[DFT-PBEsol] rock-salt strontium sulfide (space group Fm-3m), +2.4% uniaxial strain parallel to [111]: volume = 27.0 Å³ per atom [experiment: unstrained SrS (Fm-3m): volume 27.14 Å³/atom (diffraction)]